First-principles data

Calculations on LiAuO2 (space group I4122) with r2SCAN yield a calculated density of 8.34 g/cm^3 and an atomization energy per atom of 3.68 eV/atom. Calculations on HfMnAs₂ (space group Pnnm) with r2SCAN yield a calculated density of 8.11 g/cm^3, a decomposition energy ΔEd (compound minus competing phases) of 57 meV atom⁻¹, an atomization energy per atom of 4.61 eV/atom and a DOS(EF) of 0.38 per eV per atom. With r²SCAN, of the electrons alone, at long wavelengths, we obtain for Na₂TiS₃ (space group C2/m) a birefringence of 0.686 and a n of 2.723. Calculations on HfVGe2 (space group P4/mmm) with SevenNet-0 (machine-learned potential) (remark: not the ground state) yield a frequency of the lowest Γ-point optical mode (negative values denote imaginary frequencies) of -90.42 cm^-1. Calculations on LiMgP (space group P4₂/mmc) with r²SCANh yield a calculated band gap of 2.24 eV. In the lab, LiMgP (F-43m) shows an optical gap of 2.43 eV (taken as a direct gap, at an unstated temperature). Calculations on Ti₂N₂ICl (space group P2/c) with r²SCAN+rVV10 yield a shear modulus G of 23 GPa and an elastic modulus of 58 GPa. Calculations on K₂TiF₆ (space group Fm3̄m) with HSE06 yield a calculated direct gap Eg^dir of 7.29 eV. With PBEsol0, we obtain for Ge3Si (space group P3m1) a calculated band gap of 1.20 eV. With r2SCAN, we obtain for Sr₂NI (space group R3̄m) a calculated density of 4.85 g/cm^3, a decomposition energy ΔEd (compound minus competing phases) of -68 meV atom⁻¹ and an atomization energy per atom of 3.71 eV/atom. With r2SCAN, we obtain for SrAuAs (space group P63/mmc) (+1.5% biaxial strain in the (10-10) plane) a strain energy per atom of 3.924 meV atom⁻¹ and an average in-plane normal stress (+ tensile, − compressive) of 1.651 GPa. With PBEsol, we obtain for Y₂TcH₆ (space group P3̄m1) a calculated density of 5.40 g/cm^3 and a DOS(EF) of 0.50 per eV per atom. Calculations on ZrRh3B2 (space group P6/mmm) with PBE yield a mean atomic volume of 12.7 Å^3/atom. With r2SCAN, we obtain for TiN (uniaxial [001] strain of +3.6%) an electrical resistivity at 300 K of 21.3 μΩ-cm. As measured, unstrained TiN (rock-salt, Fm-3m) has a resistivity of 25 μΩ cm. Calculations on the (110) surface plane of YMg₂Ga₂ (space group P4/mmm) with r2SCAN yield a surface energy of 1.04 J m-2. Calculations on MgAl₂SiAs₄ (space group Pmn2₁) with r2SCAN yield a calculated density of 3.64 g/cm^3, a decomposition energy ΔEd (compound minus competing phases) of 9 meV atom⁻¹ and an atomization energy per atom of 3.65 eV/atom. Calculations on NbFeB (space group I4₁/amd) with r2SCAN yield a maximum local moment m_max of 2.57 μ_B, a saturation magnetization of 0.72 T, a magnitude of the spin polarisation of the Fermi-level density of states of 8 % and an energy gain of the FM state over the most stable alternative spin configuration of 52 meV per magnetic atom. With r²SCAN+D4, we obtain for AuHS (space group C2/m) a magnetic moment of 0.00 μ_B/atom. Calculations on Na2ZrBr6 (space group P-31m) with rev-vdW-DF2 yield a calculated density of 3.80 g/cm^3. With r2SCAN, we obtain for V4GaC3 (space group P63/mmc) a heat of formation of -0.60 eV/atom. Calculations on CrSBr (space group Pmmn) with rSCAN yield a largest local magnetic moment (spin contribution) of 3.045 μ_B. In the lab, it shows an ordered moment of 3.09 μB (for Cr, at 1.8 K, by neutron diffraction, on a powder). With r2SCAN, we obtain for CaMg2Pd (space group Cmcm) a mean atomic volume of 23.1 Å^3/atom. With r²SCAN+rVV10, we obtain for KGe₂SiP₃ (space group Pmc2₁) a calculated density of 2.95 g/cm^3, a decomposition energy ΔEd (compound minus competing phases) of 6 meV atom⁻¹ and an atomization energy per atom of 3.81 eV/atom. Calculations on Mn₃SbO₆ (space group R3) with r²SCAN+U yield a heat of formation of -1.91 eV/atom. With r²SCAN, of the electrons alone, at long wavelengths, we obtain for Na₈HfMo₆O₂₄ (space group P2₁/c) a n of 1.711 and a birefringence of 0.042.